crystal	symmetry	method	remark	calculated band gap [eV]	measured
cubic monostrontium ruthenate	-	DFT-HSE06	doubtful: the run may have ended in a false, metastable or unconverged electronic or spin state	0.0	SrRuO3 (Pnma): band gap = 0 eV (a metal, no gap)
Ni1 O1 S1 Sr1	P4/nmm	DFT-HSE06	-	2.7	-
S3 Se1 Sn2	R3̄m	DFT-HSE06	-	1.6	-
Al3 Co1 Ti2	R3̄m	DFT (LDA)	-	0.0	-
Hf1 Nb1 Se2 Te2	P3m1	HISS	-	0.0	-
MgZn2SeTe2	Imm2	DFT-HSE06	-	2.5	-
monoclinic dibarium magnesium disilicate	-	DFT-HSE06	-	6.2	Ba2MgSi2O7 (phase not stated): band gap = 7.44 eV (approximate, host of Eu-doped phosphor, photoluminescence excitation)
Ge1 Ru4 Sn1 Ta1 Y1	P4/mmm	DFT-HSE06	-	0.4	-
Al1 As5 B1 Ga3	Imm2	r2SCAN+SOC	-	0.7	-
Am1 Fr1 O8 S2	P1̄	DFT-HSE06	-	3.4	-
Cd1 K2 Sb2 Sr1	Pmc2₁	DFT-HSE06	-	0.9	-
As2 Cs2 K3 Ni1	P6₃/mmc	DFT-HSE06	-	0.7	-